Calculated properties

AlNaSi in P4/nmm, under biaxial strain of -2% in the (001) plane / PBE+D3(BJ) / computed E_g 0.00 eV; vs measured: unstrained AlNaSi (P4/nmm): band gap = 0 eV (a metal, no gap)
MnBrCl in P2/m / r²SCAN+rVV10 / average volume per atom 24.6 Å3/atom
Ba2CuReO6 in R3m / r²SCAN / computed E_g 0.48 eV
Ni2Y5Sb in I4/mcm / r²SCAN / computed E_g 0.00 eV
Hf2In3C in P-3m1 / r²SCAN+rVV10 / signed spin polarisation of the current (majority +, minority −) 0.0 % / rms Fermi velocity 9.76 10⁵ m/s / lowest intraband plasma frequency over all polarization directions 2.05 eV / ρ_0λ 16.1 10⁻¹⁶ Ω m² / best-axis ρλ product 11.3 10⁻¹⁶ Ω m² / ρλ along the worst axis 102.5 10⁻¹⁶ Ω m²
TaCu3Te2Se2 in Cmm2 / r²SCAN / crystallographic density D_x 6.61 g/cm3 / decomposition energy ΔE_d (compound minus competing phases) 1 meV per atom / cohesive energy per atom 4.12 eV per atom
RhAs in Pnma / PBEsol, Reuss's bound at 300 K / bulk modulus in the Reuss approximation at room temperature calculated with the PBEsol functional 172 GPa
P2O3S2 in I2_13 / r²SCAN+rVV10 / net magnetic moment μ 0.00 Bohr magnetons per atom
ScH in P-3m1 / r²SCAN / formation energy per atom -0.54 eV per atom
InTlS2 in I4/mcm / HSEsol / computed smallest direct band-gap energy E_g,dir 1.25 eV / computed E_g (with SOC) 1.04 eV / crystallographic density D_x 6.39 g/cm3 / decomposition energy ΔE_d (compound minus competing phases) 21 meV per atom; vs measured: InTlS2 (C2/c): band gap = 2.2 eV (indirect); InTlS2 (layered, C2/c): smallest direct gap = 2.58 eV (10 K, absorption and reflection spectroscopy)
NaNCO in R3m, under biaxial strain of -1% in the (0001) plane / SevenNet-0 (machine-learned potential) / E(ε) − E(0) 0.400 meV per atom / average in-plane stress (tensile positive) -0.442 GPa
AlRuTi in I4mm / GGA-PBEsol / net magnetic moment μ 0.22 Bohr magnetons per atom
ZrHfSiN3 in I4mm / GGA-PBEsol / electronic density of states near the Fermi level (within about 0.2 eV) 0.135 states/eV per atom / direction-averaged Drude plasma frequency 4.425 eV / unscreened plasma energy in the basal plane 5.191 eV / c-axis unscreened plasma energy 2.200 eV / directionally averaged resistivity–mean free path product 20.19 10⁻¹⁶ Ω m² / in-plane ρλ product 14.83 10⁻¹⁶ Ω m²
Tl2Te3 in Pnma / r²SCAN, of the electrons alone, at long wavelengths / optical refractive index 4.409 / birefringence δ 1.393
Co3TlTeO8 in R-3m / r²SCAN+rVV10 / net magnetic moment μ 0.00 Bohr magnetons per atom
Ge23Si4 in Fd-3m, gap: HSE06, wavelength: 589, thickness: 500 / r²SCAN+rVV10 with independent particles and HSE06's gap / difference in optical absorption threshold between polarizations 0.00 eV / α(589 nm) 6.05 per μm / theoretical maximum solar cell efficiency for a film 500 nm thick 23.6 % / independent-particle electronic dielectric constant 14.08